First-principles data

We ran r²SCAN with HSE06 band edges on the N-terminated diamond(001)/Ni3B interface (remark: this method failed its lab check) and found that its electron Schottky barrier is 2.47 eV and its hole Schottky barrier is 2.82 eV. We ran r²SCAN + spin-orbit coupling on p-type carriers in LiInI4O12 in P-1 (remark: The holes are so heavy that they may hop rather than move in bands, which the calculation assumes) and found that its thermopower S with 1e+18 carriers/cm³ at room temperature is 684 uV/K, its thermopower S with 1e+19 carriers/cm³ at room temperature is 486 uV/K, its thermopower S with 1e+20 carriers/cm³ at room temperature is 290 uV/K and its thermopower S with 1e+21 carriers/cm³ at room temperature is 107 uV/K. When V3BeLi6O3H6F23 in R3 is calculated with HSE06, the cell volume per atom is 21.5 Å3/atom. We ran r²SCAN+rVV10 on Ir2Te2BrCl in Pmm2 and found that its density of states at the Fermi level with spin-orbit coupling is 0.05 per eV per atom. When a vertical BiOCl/SnS2 heterostructure of monolayers is calculated with HSE06 with r²SCAN's spin-orbit shift, the theoretical bandgap of SnS2 is 2.46 eV and the theoretical bandgap of BiOCl is 3.51 eV. When V4Co4SiGe3 in P-43m is calculated with LDA (remark: doubtful), the mh* (harmonic average over directions) is 1.388 m0. We ran r²SCAN+rVV10 on CeSrCs2Se4 in P2/m and found that its average Bader volume of Cs is 39.0 Å³, its average Bader volume of Sr is 19.6 Å³, its average Bader volume of Ce is 20.2 Å³ and its average Bader volume of Se is 40.2 Å³. We ran r2SCAN on PuTh2Na3N6 in C2/m and found that its electron mass 4° off the [101] direction is 1.9 m0, its electron mass parallel to the b-axis is 2.3 m0 and its electron mass 6° off the [10−1] direction is 4.6 m0. We ran r2SCAN on Mg14YCa in P4/mmm and found that its D(EF) is 0.37 per eV per atom. We ran r2SCAN on AlGaSrBa in Amm2 and found that its real part of the dielectric function at 633 nm is 0.53 and its Im(ε) at 633 nm is 11. We ran r2SCAN on In2Ra2O5 in Ima2 and found that its electron effective mass is 0.23 m0. When RbY(SO4)2 in P2/c is calculated with HSE06, the theoretical minimum direct energy gap is 7.86 eV and the theoretical energy gap including spin-orbit interaction is 7.86 eV. We ran RPBE on the (010) surface of EuCuGa2 in Cmcm (remark: relaxed again to a volume 9% larger than its try's) and found that its DFT-RPBE adsorption energy E_ads of C is 3.45 eV. We ran r²SCAN + spin-orbit coupling on electrons in Sr(OH)I in Pnma and found that its peak thermoelectric power factor per relaxation time at room temperature for a thermopower magnitude of 100 μV/K or more is 2.3 ×10¹⁰ W/(m K² s), its peak thermoelectric power factor per relaxation time at 600 K for a thermopower magnitude of 100 μV/K or more is 6.4 ×10¹⁰ W/(m K² s) and its peak thermoelectric power factor per relaxation time at 900 K for a thermopower magnitude of 100 μV/K or more is 28 ×10¹⁰ W/(m K² s). We ran r²SCAN+rVV10 on Bi2Cs3Br9 in P-3m1 and found that its theoretical minimum direct energy gap is 2.78 eV and its theoretical energy gap including spin-orbit interaction is 1.91 eV. Measurements on Bi2Cs3Br9 (P-3m1) find an optical gap of 2.84 eV (at the exciton peak, at room temperature, by spectroscopic ellipsometry, on a single crystal) and an optical gap of 2.62 eV (powder, absorption edge). When the La_Al–Zn_Al pair in sapphire (Al2O3) is calculated with PBE0, the E(0/+) - E_VBM is 1.07 eV and the acceptor ionization energy (-/0) is 2.04 eV. When hexagonal MoS2(0001) with a tetragonal Sn(110) overlayer is calculated with r²SCAN+rVV10, the shortest interfacial contact distance is 3.24 angstrom and the dipole-induced potential shift at the interface is -0.41 eV. When ZnPdMgSc in F-43m is calculated with r2SCAN, the B0 is 92 GPa. We ran HSE06 on a (100)-oriented TaSr2O4 surface in I4/mmm (slab thickness = 8.0 Å) (remark: doubtful: it includes the strain energy of another functional's geometry) and found that its surface energy is 0.84 J m⁻². We ran r²SCAN+rVV10 on Pt2Zr2S3Se5 in Pm and found that its ΔEf is -1.05 eV atom⁻¹. We ran r2SCAN on Ag2LiSbS4 in I-42m and found that its cell volume per atom is 23.6 Å3/atom. We ran r2SCAN on PdMg3Sc4 in P4/mmm and found that its hyperbolic bandwidth is 0.00 eV and its mean ε2 over 800–2500 nm (interband only, no Drude term) is 27. When CdHg2Te3 in Cc is calculated with r²SCAN + spin-orbit coupling (remark: The undoped crystal's own electrons and holes change the coefficient by 10 μV/K or more up to 10¹⁹ per cm³ at 300 K, up to 10¹⁹ at 600 K and up to 10²⁰ at 900 K, and the second set's often at heavier doping and lower temperature too. Those values, of which some even have their sign reversed, hang on the gap, and on giving electrons and holes the same relaxation time. r2SCAN can close a real gap. HSE06 gives these bands a gap of 0.18 eV), the undoped σ/τ along the least conducting axis at room temperature is 0.46 ×10¹⁸ per Ω m s, the undoped σ/τ along the least conducting axis at 600 K is 1.2 ×10¹⁸ per Ω m s and the undoped σ/τ along the least conducting axis at 900 K is 2.2 ×10¹⁸ per Ω m s. When SrGeO3 in R-3 is calculated with r²SCAN shifted to the HSE06 gap, the ordinary-ray index of refraction at a wavelength of 589 nm is 1.88 and the nc(589 nm) is 1.86. We ran r2SCAN on NiCo2Sc3 in P4/mmm (remark: metallic, and in good metals electrons carry most of the heat) and found that its Pugh ratio (K/G) is 1.69, its speed of sound (longitudinal) is 5.85 km s⁻¹, its shear sound velocity is 3.37 km s⁻¹, its average acoustic velocity is 3.74 km s⁻¹, its T_Debye is 446 K and its amorphous limit of the lattice thermal conductivity is 1.1 W/m-K. When TiFeKS3 in Cmcm is calculated with r2SCAN, the average Bader charge of K is 0.83 e, the average Bader charge of Fe is 0.92 e, the average Bader charge of Ti is 1.69 e and the average Bader charge of S is -1.15 e. When Au2YLaSi2 in P-3m1 is calculated with r2SCAN, the La 5d PDOS at EF (states/eV/La atom) is 0.82, the La 4f PDOS at EF (states/eV/La atom) is 0.042, the Y 4d PDOS at EF (states/eV/Y atom) is 0.53, the Au 5d PDOS at EF (states/eV/Au atom) is 0.048 and the Si 3p PDOS at EF (states/eV/Si atom) is 0.17. We ran PBEsol on Ga2Al2InPAs4 in Cm and found that its mh* (harmonic average over directions) is 0.157 m0, its maximum phonon frequency at Γ (simulation cell) is 405.4 1/cm and its InAl4PAs4–InGa4PAs4 mixing energy (Cm endmembers as reference) is 0.818 meV/atom. When Ti8Co5Ir3 in I4/mmm is calculated with PBEsol (remark: doubtful: the cell and its end members may not have kept one structure), the TiIr–TiCo mixing energy (P4/mmm endmembers as reference) is -2.152 meV/atom. When the V_Ba defect in Sn8Ba13Si6As22 in I-42m (16j position, fractional coordinates 0.13, 0.37, 0.58, at the defect's most favourable allowed chemical potentials) is calculated with r²SCAN+rVV10 with HSE06 band edges, the defect formation energy with EF halfway between the VBM and CBM is 0.80 eV. When the H_i defect in VGaO4 in C2/m (in the growth environment that most promotes this defect) is calculated with r²SCAN with HSE06 band edges, the formation energy in the +1 charge state with the Fermi level at the valence band maximum is -2.14 eV, the formation energy in the 0 charge state with the Fermi level at the valence band maximum is 0.52 eV and the formation energy in the -1 charge state with the Fermi level at the valence band maximum is 4.88 eV. We ran r²SCAN+rVV10 on ZrAuRbS3 in P2_1/m and found that its ΔEf is -1.34 eV atom⁻¹.